Computed values

RbYS2 (R-3m); PBEsol; calculated minimum direct band gap 2.832 eV
berndtite (SnS<sub>2</sub>) (#164); GW (G0W0@PBE); calculated minimum direct band gap 2.449 eV; vs experimental value: smallest direct gap = 2.88 eV (optical measurement)
zinc-blende CdTe (#216), +3% biaxial strain in the (001) plane; r2SCAN; calculated minimum direct band gap 0.955 eV; vs experimental value: unstrained CdTe (F-43m): band gap = 1.45 eV (bulk)
antifluorite Mg<sub>2</sub>Ge, on the lattice of Mg2Si; HSE06+D3(BJ); calculated minimum direct band gap 1.876 eV; vs experimental value: unstrained Mg2Ge (antifluorite, Fm-3m): smallest direct gap = 1.64 eV (E0 transition at k = 0, tentative assignment, electroreflectance)
YAlN<sub>2</sub> (#6); r2SCAN; calculated minimum direct band gap 1.448 eV
SnZnS2 (R3m), on the lattice of SnZnSe2; HSE06@PBE; calculated minimum direct band gap 1.911 eV
Sn2WSiO8 (R3m); HSEsol; calculated minimum direct band gap 3.409 eV
Na<sub>3</sub>OI (#221); HSE06@PBE; calculated minimum direct band gap 3.655 eV